DFT results

| crystal | space group | case | functional | remark | atomic volume [A^3/atom] | experiment |
|---|---|---|---|---|---|---|
| intermetallic Sc5Ag4In | P4/mmm, tetragonal | - | DFT (r2SCAN) | - | 20.5 | - |
| PtNi6Au | P4/mmm | - | DFT (PBEsol) | - | 11.9 | - |
| BaTlS6I | P-6m2, hexagonal | - | DFT (r2SCAN) | - | 32.6 | - |
| CdGa2SiAs4 | I-42m | - | DFT (r2SCAN) | - | 23.4 | - |
| Cu2VGe (copper vanadium germanide) | P4/mmm, tetragonal | - | DFT (r2SCAN) | - | 12.9 | - |
| K2ZrSe3 (potassium zirconium selenide) | Cmcm, orthorhombic | - | r2SCAN+rVV10 | - | 31.8 | - |
| intermetallic CoNiAl2 | P4/mmm, tetragonal | - | DFT (r2SCAN) | - | 11.7 | - |
| TlMnScBr6 (thallium manganese scandium bromide) | P-31c, trigonal | - | r2SCAN+U+rVV10 | - | 32.3 | - |
| VSeBr | P2_1/m, monoclinic | at a pressure of 6 GPa | rVV10 | doubtful: it relaxed to a cell whose proportions differ from the given one's by over 8% | 19.6 | - |
| intermetallic Ag2Cu4Ir | Imm2, orthorhombic | - | SOGGA | - | 13.2 | - |
| Si4GeC3 | P-43m, cubic | (001)-plane biaxial strain: +1.6% | PET-MAD-S 1.6 (machine-learned potential) | - | 12.8 | - |
| Pt2PdFe9 | P4/mmm | - | PET-OMat-S (machine-learned potential) | - | 13.0 | - |
| Hg2SiTe4 | I-4, tetragonal | - | r2SCAN+rVV10 | - | 32.0 | - |
| intermetallic MgZr2Ir2 | Immm, orthorhombic | - | DFT (r2SCAN) | - | 18.6 | - |
| Te | Pm-3m, cubic | - | r2SCAN+rVV10 | - | 31.9 | Te (P3121): volume 34.00 Å³/atom (diffraction) |
| BaSi6N8 | Imm2, orthorhombic | - | r2SCAN+rVV10 | - | 11.9 | - |
| Ca2LaFe2GaO8 | Pm, monoclinic | - | DFT (r2SCAN) | - | 12.2 | - |
| BiAlS2 | P2/c | - | DFT (r2SCAN) | - | 22.0 | - |
| ferroelectric LiTaO3 | R3c, rhombohedral | - | DFT (r2SCAN) | - | 10.5 | volume 10.56 Å³/atom (diffraction) |
| ordered Mg0.25Cd0.75O | P-4m2, tetragonal | - | DFT (LDA) | - | 14.4 | - |
| intermetallic Ba2PtIn | Amm2, orthorhombic | - | DFT (r2SCAN) | - | 35.3 | - |
| intermetallic Ru2NiCu5 | P3m1, trigonal | - | DFT (PBEsol) | - | 12.0 | - |
| LuTi2InC | P4/mmm | - | PET-OMat-S (machine-learned potential) | - | 17.4 | - |
| NbV3Mo2Si2 | Pmm2 | +1.5% uniaxial strain along [010] | HISS | - | 13.9 | - |